compound, source, cell volume [Å³]
"TlCo2S2 (I4/mmm, 10 atoms per cell, diffraction)", measured, 181.3
"Ba5Sb3 (Mn5Si3 type, P63/mcm, 16 atoms per cell, X-ray diffraction)", measured, 665.4